First-principles data

* AgIn3Sn2Se8 [R3m]: r2SCAN+rVV10 Ag 4d projected DOS at the Fermi level (states/eV per Ag atom) 0.020, In 5s projected DOS at the Fermi level (states/eV per In atom) 0.021, In 5p projected DOS at the Fermi level (states/eV per In atom) 0.014, Sn 5s projected DOS at the Fermi level (states/eV per Sn atom) 0.32, Sn 5p projected DOS at the Fermi level (states/eV per Sn atom) 0.10, Se 4p projected DOS at the Fermi level (states/eV per Se atom) 0.17
* CaCuO2 [P21/m, No. 11]: r2SCAN+U convex hull distance ΔE_hull 83 meV/atom, density 4.58 g/cm3
* RbAuF6 [R-3, No. 148], free carriers (electrons): r2SCAN + spin-orbit coupling (remark: The electrons are so heavy that they may hop rather than move in bands, which the calculation assumes) maximum power factor per unit relaxation time (PF/τ) at room temperature 16 ×10¹⁰ W/(m K² s), maximum power factor per unit relaxation time (PF/τ) at 600 K 12 ×10¹⁰ W/(m K² s), maximum power factor per unit relaxation time (PF/τ) at 900 K 9.2 ×10¹⁰ W/(m K² s)
* LiCd4Ge5O14(OH) [P-1, No. 2]: r²SCAN NN O–H separation 1.04 Å, NN Ge–O separation 1.72 Å, NN Li–O separation 1.94 Å, NN Cd–O separation 2.20 Å
* Tl3Bi2CrS6 [C2/m, No. 12]: r2SCAN+rVV10 shifted to the HSE06 gap static refractive index n(0) 3.46, high-frequency dielectric constant 12.0, index of refraction at 589 nm 4.19, optical anisotropy Δn in the long-wavelength limit 0.048, optical birefringence at 589 nm 0.484, direct optical absorption onset E_onset at 1 μm⁻¹ 1.60 eV
* Sr2Rh3Pt [R-3m, No. 166]: r²SCAN bulk modulus under hydrostatic loading 121 GPa
* Ba7Pt(BO3)6 [R-3, No. 148]: r²SCAN convex hull distance ΔE_hull 0.0 meV/atom, cohesive energy E_c 6.18 eV/atom, density 5.33 g/cm3, energy of formation including the spin-orbit interaction -2.800 eV/atom
* ferroelectric LiTaO3 [R3c], Mo on Li's site: r2SCAN with HSE06 band edges (remark: further charges may be stable) emission bandwidth at room temperature for hole capture by a center of charge +3 0.70 eV
* Ta3GaN [Cmcm, No. 63]: r²SCAN incompressibility 247 GPa
* CrPt [P4/mmm, No. 123]: SOGGA N(E) within ~0.4 eV of E_F 0.917 states/eV per atom, largest atomic spin magnetic moment 1.808 μB, magneto-crystalline anisotropy energy per atom (positive values indicate an easy axis) 0.080 meV/atom, magnetocrystalline anisotropy energy per unit volume (positive values favor an easy axis) 0.971 MJ/m³, orbital part of the moment on the most strongly magnetic element 0.010 μB [observed: CrPt (CuAu (L1_0) type, P4/mmm): ordered moment = 2.24 μB (for Cr, 298 K, neutron diffraction)]
* BSe [P-3m1], sheet, 3 layers: r2SCAN+D3(BJ) calculated minimum direct band gap 3.189 eV
* Sc3AgAl3Si2 [P-62m]: r²SCAN real part ε_1 of the complex permittivity for 633 nm light 3.0, imaginary part of the relative permittivity at 633 nm 23
* K3GeO3(NH2) [P-1, No. 2]: HSE06 calculated smallest direct band-gap energy E_g,dir 5.07 eV, calculated band gap with SOC 5.00 eV
* silicon phosphide [P-3m1, No. 164], -1% biaxial strain parallel to (0001): MGGAC calculated band-gap energy 1.1 eV [observed: unstrained SiP (Cmc21): band gap = 1.71 eV]
* 4H-silicon carbide, defect pair of F replacing C and interstitial O: HSE06 binding energy E_b (E_F at the VBM, positive means attraction) 2.56 eV, binding energy E_b (E_F at midgap, positive means attraction) 5.16 eV, binding energy E_b (E_F at the CBM, positive means attraction) 3.77 eV, binding energy E_b (neutral pair from neutral constituents, positive means attraction) 5.18 eV
* CaNbGe3 [P63/mmc, No. 194]: r²SCAN incompressibility 95 GPa
* pyrite-type platinum pernitride, Sb replacing Pt, 1 out of 16: r²SCAN (remark: doubtful) substitution energy 2.5 eV
* CsGdMnO3 [Cmcm]: r2SCAN+U electron density-of-states effective mass 0.53 m₀, effective DOS N_c (T = 300 K) 9.6e+18 per cm³, ΔE to next CB (same spin) 0.13 eV, valence-band hole effective mass 9.3 m₀, hole density-of-states effective mass 8.4 m₀, effective valence band density of states (300 K) 6.1e+20 per cm³
* TiVCo2 [P4/mmm, No. 123]: r²SCAN mean Bader charge on titanium atoms 1.33 e, mean Bader charge on vanadium atoms 0.85 e, mean Bader charge on cobalt atoms -1.09 e
* CuSbF6 [Fm-3m]: r²SCAN incompressibility 61 GPa
* AuAg4CuSn4 [Pm, No. 6], -1% biaxial strain parallel to (001): PBEsol longest Au bond length in the first coordination shell 3.088 Å, strain perpendicular to the (001) plane 1.637 %
* Ta2NbRh9 [P4/mmm, No. 123]: r²SCAN Nb quadrupolar coupling constant C_Q (absolute value) 2.48 MHz, highest nuclear quadrupole resonance frequency of niobium 0.413 MHz
* Cd2Hg3STe4 [Cm], -1.6% uniaxial strain along [010]: N12 frequency of the lowest Γ-point optical mode (negative values denote imaginary frequencies) 18.65 cm⁻¹
* NiPtO2 [R-3m, No. 166]: r2SCAN+U m(Ni) 1.39 μB, m(Pt) -0.19 μB, m(O) -0.07 μB